With r2SCAN+rVV10, we obtain for a BaMg₂Sb₂ (101̄1) (P3̄m1)/PtS (110) (P4₂/mmc) stack a work of separation of 1.25 J/m², a shortest distance across of 2.43 Å and an interface dipole of -1.97 eV.
With DFT-r2SCAN, we obtain for CuPt₆Fe [P4/mmm] a shear modulus of 85.3 GPa, a Young's modulus of 229 GPa, a Poisson ratio of 0.34, a density of 18.4 g/cm³, a hydrostatic bulk modulus of 247 GPa and a universal anisotropy index of 0.33.
Calculations on Pd₂Zr₃N [Cmmm] with DFT-r2SCAN yield a mean Bader basin volume (Zr) of 14.8 Å³, a mean Bader basin volume (Pd) of 21.4 Å³ and a mean Bader basin volume (N) of 12.4 Å³.
Calculations on CdC₂H₃PO₃·H₂O [Pmn2₁] with r2SCAN+rVV10 yield a switching barrier upper bound of 483 meV/atom and a non-polar reference's energy above the crystal of 483 meV/atom.
With HSE06 + spin-orbit coupling, we obtain for BiAgBa₂ [Fm3̄m] a undoped conductivity over relaxation time (300 K) of 0.096 ×10¹⁸ per Ω m s, a undoped conductivity over relaxation time (600 K) of 2.1 ×10¹⁸ per Ω m s and a undoped conductivity over relaxation time (900 K) of 7.5 ×10¹⁸ per Ω m s.
Calculations on NiC₂N₂SeS [Cm] (parallel magnetic moments) with revM06 (remark: doubtful) yield a calculated band gap of 4.9 eV.
With DFT-r2SCAN, we obtain for Sm10Au3As8O10 [I4/m] a mean Bader basin volume (Sm) of 16.9 Å³, a mean Bader basin volume (Au) of 25.2 Å³, a mean Bader basin volume (As) of 25.9 Å³ and a mean Bader basin volume (O) of 14.8 Å³.
Calculations on B₂S₂Te₉ [C2] with rVV10 yield a lowest optical phonon at the zone centre (negative if imaginary) of 23.67 cm⁻¹.
Calculations on SnLi₂Cl₆ [P3̄1m] with r2SCAN+rVV10 yield an energy above hull of 0.0 meV/atom, a cohesive energy of 3.27 eV/atom, a density of 2.85 g/cm³ and a formation energy with spin-orbit coupling of -1.647 eV/atom.
Calculations on the (010) facet of Zn₃MgSr₃ [Cmcm] with DFT-r2SCAN yield a surface energy of 0.6 J/m2.
With r2SCAN+rVV10, we obtain for a Zn₂SnO₄ (011) (Imma) [spinel (111)]/ZnGa₂O₄ (111) (Fd3̄m) stack, coincidence cell 2 a work of separation of 2.13 J/m², a shortest distance across of 1.83 Å and an interface dipole of 1.43 eV.
With DFT-r2SCAN, we obtain for LiPF6 [R-3] an electron density of states mass of 0.78 m_e, an effective density of conduction states at 300 K of 1.7e+19 per cm³, a distance to the next conduction band of 3.75 eV, a hole mass of 27 m_e and a distance to the next valence band of 0.00 eV.
With GAM, we obtain for RuCo₂Ti₃Si₃ [Cm] a density of states within about 0.2 eV of the Fermi level of 0.711 states/eV per atom.
Calculations on Mg₄BaSi₃ [P4/mmm] with DFT-PBEsol yield a net magnetic moment of 0.0 μB/atom.
Calculations on marcasite iron disulfide [Pnnm] with DFT-PBEsol yield a lowest optical phonon at the zone centre (negative if imaginary) of 209.0 cm⁻¹, a mean lattice thermal conductivity at 300 K of 68.53 W/(m K) and a mean lattice thermal conductivity at 300 K with a single isotope of each element of 74.68 W/(m K). In experiments on FeS2 (Pa-3), the thermal conductivity is 48 W/(m K) (300 K, steady-state longitudinal heat flow).
Calculations on Bi₂Ti₆N [P3̄m1] with DFT-r2SCAN yield a mean Bader charge (Ti) of 0.83 e, a mean Bader charge (Bi) of -1.50 e and a mean Bader charge (N) of -1.96 e.
Calculations on AlZn₂AuTe₄ [I4̄2m] with DFT-r2SCAN (remark: without LO-TO splitting) yield a highest zone-center phonon frequency of 312 cm-1.
Calculations on the (310) facet of Hf₃C₂O [C2/m] with DFT-PBEsol yield a work function of 2.7 eV.
With r2SCAN+rVV10, we obtain for C₈H₆N₆NiZn [C2/c] an electron density of states mass of 3.1 m_e, an effective density of conduction states at 300 K of 1.3e+20 per cm³, a distance to the next conduction band of 0.00 eV, a hole density of states mass of 29 m_e, an effective density of valence states at 300 K of 4e+21 per cm³ and a distance to the next valence band of 0.00 eV.
Calculations on K₂ZrB₂O₆ [R3̄m] (evaluated at temperature T = 600 K) with DFT-r2SCAN yield a cubic forces at classical thermal displacements percent of harmonic of 21, a four phonon percent of heat carrying phonons scattering of 39 and a tunnelling percent of conductivity of 29.
With DFT-r2SCAN, we obtain for vanadium [Im3̄m] a density of states within about 0.4 eV of the Fermi level of 1.611 states/eV per atom, a Drude plasma energy (mean over directions) of 8.229 eV and a resistivity times mean free path, ρλ (mean over directions) of 3.503 10⁻¹⁶ Ω m². Experiment gives it a plasma energy of 5.2 eV.
With r2SCAN+U+rVV10, we obtain for Sn₂MnCaBr₈ [P2/m] an electron density of states mass of 2.0 m_e, an effective density of conduction states at 300 K of 6.8e+19 per cm³, a distance to the next conduction band of its spin of 0.13 eV, a hole mass of 1.0 m_e, a hole density of states mass of 1.9 m_e and an effective density of valence states at 300 K of 6.5e+19 per cm³.
Calculations on AlZnBaGe₂ [I4̄m2] with DFT-r2SCAN yield an electrons per atom (filled shells, Ge 4s) of 1.6, a band centre from the Fermi level (filled shells, Ge 4s) of -8.16 eV, an electrons per atom (filled shells, Ge 4p) of 3.5 and a band centre from the Fermi level (filled shells, Ge 4p) of -2.53 eV.
Calculations on Nb₂Se₉ [P1̄] (evaluated at temperature T = 300 K) with r2SCAN+rVV10 yield a frequency below which heat is carried in 100 nm grains (50%) of 32 cm-1 and a frequency below which heat is carried in 100 nm grains (90%) of 65 cm-1.